First-principles data

Within Boltzmann equation in PET-MAD, on a structure that the potential relaxed and DFT didn't, the silver copper gold oxide Ag2Cu9AuO6 (P-3m1) (temperature: 300) is found to have a mean lattice thermal conductivity κL at 300 K (BTE, machine learning potential) of 2.85 W m⁻¹ K⁻¹, a MLIP-BTE lattice thermal conductivity κL in the best-conducting direction at 300 K of 3.34 W m⁻¹ K⁻¹, a MLIP-BTE phonon thermal conductivity at 300 K, minimised over all directions of 2.61 W m⁻¹ K⁻¹, a max-to-min anisotropy ratio of the phonon thermal conductivity at 300 K from BTE calculations with a machine-learned force field of 1.28, an average isotopically pure lattice thermal conductivity at 300 K (BTE, machine-learning potential) of 2.87 W m⁻¹ K⁻¹ and a mean relative phonon linewidth at 300 K (BTE, machine-learning potential) of 2.63 %.

Cu2ZnSiS2Se2 (Fmm2) was studied in DFT-PBEsol (remark: doubtful), where its average electronic part of the relative permittivity equals 8.872 and its polarization-averaged long-wavelength refractive index equals 2.978.

AuPO4 (C2/c) was studied in DFT (r2SCAN), where its calculated Eg equals 2.18 eV.

intermetallic UCo5 (R-3m) was studied in DFT (r2SCAN), where its cell volume per atom equals 13.1 A^3/atom. Experiment gives UCo5 (R-3m) a volume of 13.32 Å³/atom (diffraction).